DFT results

## Heusler Ni2TiGa in Fm-3m
r2SCAN meta-GGA results
bulk modulus: 183 GPa

## PtS₂ in #186
r2SCAN+rVV10 results
bulk modulus: 51 GPa

## Pt₄Pd₂Mg₂B in #139
r2SCAN meta-GGA results
bulk modulus: 186 GPa

## PrAlGe in I41md
r2SCAN meta-GGA results
bulk modulus: 81 GPa
lab value: bulk modulus = 81.4 GPa (synchrotron powder XRD in a diamond anvil cell)

## Pb₃CdTe₄ in #25
HSE06 hybrid DFT results
bulk modulus: 31 GPa

## TaLaCa₂O₆ in #148
DFT (PBEsol) results
bulk modulus: 133 GPa

## CuAg₆ in #148
HSE06 hybrid DFT results
bulk modulus: 91 GPa

## Er₅S₇ in #12
r2SCAN meta-GGA results
bulk modulus: 87 GPa